Calculated properties

* AuAl2(111) contact to monolayer SnSe2: r2SCAN+rVV10 (remark: the sheet didn't stay whole) unrelaxed interfacial cleavage energy 1.863 J m⁻², interlayer distance 1.906 Å, WF of the contact 4.439 eV
* rhombohedral Zr3TeSe2 [#155]: PBEsol transverse elastic wave velocity in the polycrystal 3.102 km s⁻¹, Debye temperature (elastic) 373.0 K
* monoclinic Bi2O3 [#14]: r²SCAN atomic volume 17 Å^3/atom [measured: Bi2O3 (P-421c): volume = 16.91 Å³/atom (diffraction)]
* amorphous Hf0.56Zr0.36Sr0.08O0.86N0.71: r2SCAN with HSE06's shift (remark: a learned potential made the glass) computed optical band gap (Tauc) 3.171 eV, refractive index at a wavelength of 633 nm 2.467
* hexagonal SrSb2O6 [#193], at 600 K: r²SCAN phononic part of the thermal conductivity 5.4 W/(m K), lattice thermal conductivity κ_pure of isotopically pure material 5.4 W/(m K), phonon thermal conductivity for a grain size of 100 nm 4.0 W/(m K), thermal diffusivity of the lattice 2.1 mm²/s, heat capacity at constant volume (Cv) 2.60 MJ/(m³ K), heat-capacity-weighted anharmonic linewidth (% of frequency) 2.1
* tetragonal Al2Ru [#139]: HSE06 + SOC Seebeck coefficient Sa of the undoped material at 300 K 390 μV/K, Seebeck coefficient Sa of the undoped material at 600 K 212 μV/K, Seebeck coefficient Sa of the undoped material at 900 K 158 μV/K, Sc (undoped, 300 K) 599 μV/K, Sc (undoped, 600 K) 310 μV/K, Sc (undoped, 900 K) 222 μV/K
* hexagonal Au5Ba [#191]: r²SCAN formation energy per atom -0.5 eV per atom
* tetragonal HgNi2Sc3 [#123]: r²SCAN formation energy per atom -0.5 eV per atom